Task: estimate the PBEsol result for a (110) slab of face-centered cubic Cs (13.4 Å thin film).
Answer: WF 2.04 eV
In the lab, Cs (bcc, Im-3m) shows a work function of 2.18 eV (single crystal, (110) face).

Q: What does PBEsol give for a (110) slab of B2 AlNi (6.1 Å thin film)?
A: The WF is 4.80 eV.
In experiments on it, the work function is 4.81 eV (CsCl structure (B2), (110) face, photoemission low-energy cutoff).

Task: estimate the r²SCAN result for a (103) slab of tetragonal AcPt2Si2 (P4/nmm).
Answer: WF 3.68 eV

Task: estimate the PBEsol result for a (010) slab of orthorhombic B2FeNi (Pmn21) (5.1 Å thin film).
Answer: WF 4.59 eV

Task: estimate the PBE result for a (001) slab of tetragonal Ge2Nb (I4/mmm) (8.5 Å thin film).
Answer: WF 4.10 eV

Task: estimate the PBE result for a (101) slab of tetragonal MgPt2 (I4/mcm).
Answer: WF 4.39 eV

Q: What does PBEsol give for the (010) surface of HfTiGe2 (Amm2) (5.7 Å film)?
A: The WF is 4.09 eV.

Task: estimate the r²SCAN+rVV10 result for the (110) surface of LiAl (Pm-3m).
Answer: WF 3.50 eV